Crystal & Space group & System & Functional & Remark & Result & observed \\
\hline
ordered GaP$_{0.25}$As$_{0.5}$Sb$_{0.25}$ & No. 25 & - & PET-MAD-S 1.6 (machine-learned potential) & - & lowest ω$_{opt}$(Γ) (< 0 if imaginary) 65.93 cm^-1; direction-averaged lattice contribution to the thermal conductivity at 300 K 22.98 W/m·K; isotropic average of the lattice thermal conductivity tensor at 300 K in the absence of isotopic disorder 23.48 W/m·K & - \\
AsP & No. 160 & - & HSE06 & - & calculated E$_{gap}$ 0.00 eV & P0.5As0.5 (alloy, Cmce): band gap = 0.26 eV (absorption edge from polarised infrared reflection) \\
SnO$_{2}$(100) [P4$_{2}$/mnm] deposited on Ca$_{3}$SiO(100) [Pnma], lattice match 4 & - & - & r²SCAN+rVV10 & - & ideal work of separation (W$_{sep}$) 2.16 J/m2; shortest interatomic distance across the interface 2.15 angstrom; interface dipole Δ 4.06 eV & - \\
Ba$_{3}$Ga$_{2}$(HPO$_{3}$)$_{6}$ & No. 148 & - & r2SCAN & - & rigidity modulus 33.3 GPa; Young's modulus E 85.2 GPa; Poisson's coefficient ν 0.28; density 3.77 g/cc; bulk modulus B 62.1 GPa; elastic anisotropy index Aᵁ 0.24 & - \\
natrotantite (Na$_{2}$Ta$_{4}$O$_{11}$) & - & sodium vacancy defect & r²SCAN with HSE06 band edges & further charges may be stable & unpaired-electron count n$_{unp}$ at a net charge of +1 0.00; unpaired-electron count n$_{unp}$ at a net charge of 0 1; unpaired-electron count n$_{unp}$ at a net charge of -1 0.00 & - \\
Ta(100) [Im-3m] deposited on IrO$_{2}$(110) [P4$_{2}$/mnm] & - & - & r²SCAN+rVV10 & - & ideal work of separation (W$_{sep}$) 5.58 J/m2; shortest interatomic distance across the interface 2.11 angstrom; work function difference (film minus the substrate) -1.68 eV & - \\
USn$_{2}$S$_{5}$ & No. 15 & - & r²SCAN+rVV10 & - & V/N 26.0 Å³/atom & - \\
Fm-3m PtSn2(111) on Fm-3m Au(111) & - & - & r²SCAN+rVV10 & - & ideal work of separation (W$_{sep}$) 1.62 J/m2; shortest interatomic distance across the interface 2.67 angstrom; work function difference (film minus the substrate) -0.953 eV & - \\
RbVSe2 & Fddd & - & r²SCAN+rVV10 & - & hole eff. mass (a direction) 1.6 m_e; c-axis hole effective mass 12 m_e; hole effective mass along b 14 m_e & - \\
W & Pm-3n & - & derived from Eliashberg theory (on r²SCAN's linear response, with PBEsol's spin-orbit correction) & - & superconducting thermodynamic critical field B$_{c}$ at T = 0 K 0 mT & - \\
SrMg$_{4}$Ge$_{3}$ & No. 123 & - & MACE-MPA-0 (machine-learned potential) & - & heat of formation -0.39 eV per atom & - \\
Mg$_{2}$FeCo$_{3}$ & No. 166 & - & r2SCAN & - & mean Mg Bader volume 5.7 Å^3; mean Fe Bader volume 16.8 Å^3; mean Co Bader volume 17.7 Å^3 & - \\